First-principles data

La2MgSiO6 in R-3, at 300 K
functional: r2SCAN meta-GGA
κ_lat: 5.4 W/(m·K)
kL (no isotope scattering): 5.4 W/(m·K)
lattice contribution to the thermal conductivity with 100 nm grains: 4.6 W/(m·K)
thermal diffusivity of the lattice: 1.9 mm²/s
constant-volume volumetric heat capacity ρc_v: 2.79 MJ/(m³ K)
heat-capacity-weighted mean anharmonic linewidth relative to frequency (%): 2.2

Gd2Ir3Ge5 in Ibam, Mössbauer hyperfine parameters of 155Gd
functional: r2SCAN meta-GGA
Gd Mössbauer isomer shift with respect to a source in SmPd3: 0.65 mm/s
quadrupole coupling eQV_zz at the Gd site: 2.24 mm/s
Gd-site Vzz: 5.10 ×10²¹ V/m²
(Vxx − Vyy)/Vzz at the Gd site: 0.99

Y impurity on the Ni site at the interface between NiSi0.5Ge0.5(010) and Si0.5Ge0.5(001), 0.81×10¹⁴ per cm²
functional: r2SCAN meta-GGA
remark: another sort of site lies lower; an idealized interface; this method failed its lab check
ΔE_seg (NiSi0.5Ge0.5 bulk → interface): -1.81 eV
change in n-type Schottky barrier height (doped − undoped): -0.06 eV

KVCl2F in P4/mmm
functional: r²SCAN+U
E above hull: 40 meV atom⁻¹
calculated density: 2.86 g/cm3

TlSrVO4 in P212121
functional: r2SCAN meta-GGA
average QTAIM atomic volume of Tl: 25.9 Å^3
average QTAIM atomic volume of Sr: 16.9 Å^3
average QTAIM atomic volume of V: 7.2 Å^3
average QTAIM atomic volume of O: 15.3 Å^3

Ca2RhSnGe in C2/m
functional: r2SCAN meta-GGA
calcium 3d density of states at the Fermi energy per eV per calcium atom: 0.27
rhodium 4d density of states at the Fermi energy per eV per rhodium atom: 0.43
tin 5s density of states at the Fermi energy per eV per tin atom: 0.021
tin 5p density of states at the Fermi energy per eV per tin atom: 0.40
germanium 4s density of states at the Fermi energy per eV per germanium atom: 0.018
germanium 4p density of states at the Fermi energy per eV per germanium atom: 0.33

NdFe2Si2 in I4/mmm
functional: r2SCAN meta-GGA
remark: metallic, and in good metals electrons carry most of the heat
bulk-to-shear modulus ratio: 1.72
P-wave velocity VP: 5.84 km/s
vt: 3.34 km/s
mean sound velocity vm: 3.71 km/s
ΘD: 434 K
minimum lattice thermal conductivity κ_min: 1.1 W/(m·K)

Al1.5Ti0.5O3 in P-1, substitutionally disordered alloy
functional: r²SCAN+U
average volume per atom: 9 Å3/atom

a-Ge0.43Te0.21Se0.36
functional: r²SCAN with HSE06's shift
remark: a learned potential made the glass; this method failed a lab check: Tauc gap, between like materials
computed optical band gap Eg from the Tauc plot: 0.831 eV

Sr3Ga3N5 in P-1
functional: r2SCAN meta-GGA
minimum gallium–nitrogen bond distance d_min: 1.92 Å
minimum strontium–nitrogen bond distance d_min: 2.49 Å

ZnSeO3 in Pnma, holes
functional: HSE06+SOC
absolute Seebeck coefficient S(T = 300 K) at doping level N = 1e+18 cm⁻³: 650 uV/K
absolute Seebeck coefficient S(T = 300 K) at doping level N = 1e+19 cm⁻³: 452 uV/K
absolute Seebeck coefficient S(T = 300 K) at doping level N = 1e+20 cm⁻³: 259 uV/K
absolute Seebeck coefficient S(T = 300 K) at doping level N = 1e+21 cm⁻³: 102 uV/K

VCrB2 in Amm2
functional: r2SCAN meta-GGA
400–700 nm absorption cross section per volume of a sphere in water in the small-particle limit: 14 μm²/μm³
700–1350 nm absorption cross section per volume of a sphere in water in the small-particle limit: 4.8 μm²/μm³

fluorite-type CoSi2
functional: r2SCAN meta-GGA
mean specific surface energy of the Wulff polyhedron: 1.77 J/m²
Wulff area fraction of the main facet family: 62 %
degree of flatness of the equilibrium particle shape: 1
elongation of the equilibrium morphology: 1
sphericity of the Wulff shape: 0.91
5 nm particle formation energy: -0.219 eV atom⁻¹

C6H11N7O4 in P-1
functional: r²SCAN+rVV10
electron effective mass at 7° from the b axis: 2.5 m0
electron mass in a direction 8° away from the perpendicular to the b–c plane: 3.5 m0

(H3O)PF6 in P-1
functional: r²SCAN+rVV10
m*h (28° off [111]): 6.7 m0
m*h (12° off [1−1−1]): 13 m0

2H beta-GaSe, +1% uniaxial strain along [0001]
functional: HSE06+D3
strain averaged over the two transverse directions: -0.103 %

Rh2CuPb in Fm-3m
functional: HSE06 hybrid DFT
E_form: -0.2 eV atom⁻¹

Sr3Se2S in Cc
functional: r²SCAN+rVV10
bulk elastic modulus: 32 GPa

SrIrF6 in C2/m
functional: r²SCAN shifted to the HSE06 gap
computed offset of the absorption onset above the band gap: 0.09 eV
direct absorption onset at α = 10 μm⁻¹: 2.38 eV
direct-transition absorption coefficient α(589 nm): 0.00 per μm
ideal PCE at 0.5 μm absorber thickness (direct transitions only): 6.4 %

Ba2PuHfN4 in P4mm
functional: r2SCAN meta-GGA
average electron effective mass: 2.00 m0

Nb6V5Ni in Immm
functional: HSE06 hybrid DFT
computed Eg: 0.0 eV

akimotoite (MgSiO3) in R-3, electron carriers
functional: r²SCAN+SOC
absolute Seebeck coefficient S(T = 900 K) at doping level N = 1e+18 cm⁻³: -521 uV/K
absolute Seebeck coefficient S(T = 900 K) at doping level N = 1e+19 cm⁻³: -324 uV/K
absolute Seebeck coefficient S(T = 900 K) at doping level N = 1e+20 cm⁻³: -145 uV/K

Bi2TeSe2 in R3m
functional: r²SCAN+SOC
remark: The undoped crystal's own electrons and holes change the coefficient by 10 μV/K or more up to 10¹⁸ per cm³ at 300 K, up to 10¹⁹ at 600 K and up to 10²⁰ at 900 K, and the second set's often at heavier doping and lower temperature too. Those values, of which some even have their sign reversed, hang on the gap, and on giving electrons and holes the same relaxation time. r2SCAN usually makes a gap too narrow. HSE06 gives these bands a gap of 0.05 eV
undoped a-axis Seebeck coefficient at room temperature: -32 uV/K
undoped a-axis Seebeck coefficient at 900 K: -33 uV/K
intrinsic c-axis thermopower at 600 K: 134 uV/K
intrinsic c-axis thermopower at 900 K: 187 uV/K

amorphous Zn61In32Al7 oxide
functional: r²SCAN with HSE06's shift
remark: a learned potential made the glass
n at 633 nm: 2.087

ZnO in R3m, (11-20) surface plane, 6.4 Å film
functional: r²SCAN+D3(BJ)-ATM
surface electron affinity (EA): 4.3 eV
lab value: ZnO (P63mc): surface electron affinity 4.38 eV ((11-20) face)

Ti3Zn5 in I4/mmm
functional: r2SCAN meta-GGA
CIELAB lightness: 78
colour parameter a*: 0.00
b* (CIELAB color): 4
colour coordinate C* (CIELAB): 4

Tl2CeI6 in R-3
functional: r²SCAN+rVV10
elastic constant C11: 19.9 GPa
elastic constant C12: 12.3 GPa
elastic constant C13: 8.4 GPa
elastic constant C33: 16.0 GPa
elastic constant C44: 5.2 GPa
elastic constant C14: 1.5 GPa

Sc3MoC4 in Immm
functional: r2SCAN meta-GGA
plasma energy ħω_p: 3.20 eV
vF,rms: 3.87 ×10⁵ m/s
resistivity–mean free path product (ρλ): 20.3 ×10⁻¹⁶ Ω m²
minimum plasma frequency: 1.89 eV
maximum plasma frequency: 4.42 eV
ρλ product along the best axis: 11.3 ×10⁻¹⁶ Ω m²

TiPt8Cu2 in C2/m
functional: r2SCAN meta-GGA
CIELAB lightness: 87
colour parameter a*: -1
b* (CIELAB color): 4
colour coordinate C* (CIELAB): 4

NaBa3BiO6 in R-3c
functional: r2SCAN meta-GGA
phonon cutoff frequency: 562 1/cm
average phonon frequency: 240 1/cm
Debye temperature ΘD based on the mean phonon frequency ⟨ω⟩: 460 K
maximum phonon gap width Δω_max: 32 1/cm
zero-point energy: 44.6 meV atom⁻¹
constant-volume specific heat (Cv, 298 K): 0.324 J g⁻¹ K⁻¹

Cs2KLuAs2 in Ibam
functional: r²SCAN+rVV10
DOS effective mass md* of the conduction band: 0.33 m0
effective density of states in the conduction band at room temperature: 4.7e+18 per cm³
gap to the next-higher conduction band: 0.02 eV
effective hole mass: 1.1 m0
m*_DOS,h: 2.5 m0
NV (300 K): 1e+20 per cm³

Sr3ZnMg3Si2 in P-62m
functional: DFT (PBEsol)
average volume per atom: 25 Å3/atom